Computed values

Crystal  Space group  System  Method  Mean atomic volume [Å3/atom]  experiment
RuTaO<sub>4</sub>  Cmmm, orthorhombic  -  r²SCAN  11.3  -
Ni<sub>5</sub>Al<sub>4</sub>Ge  P4/mmm, tetragonal  -  HSE06  11.8  -
MnZr<sub>2</sub>O<sub>6</sub>  C2/m, monoclinic  -  r²SCAN+U  10.7  -
U2RhIn8  P4/mmm  -  r²SCAN  23.8  -
orthorhombic terbium manganite  -  -  r²SCAN+U  11.4  volume 11.43 Å³/atom (diffraction)
RbMgAsBr<sub>3</sub>Cl<sub>3</sub>  P1, triclinic  -  PBEsol  31.6  -
Hf<sub>0.762</sub>Pt<sub>0.238</sub>Se<sub>2</sub>  P-3m1, trigonal  substitutionally disordered alloy  r²SCAN+rVV10  24.6  -
Mn2AgAl3  P4/mmm  -  r²SCAN  14.6  -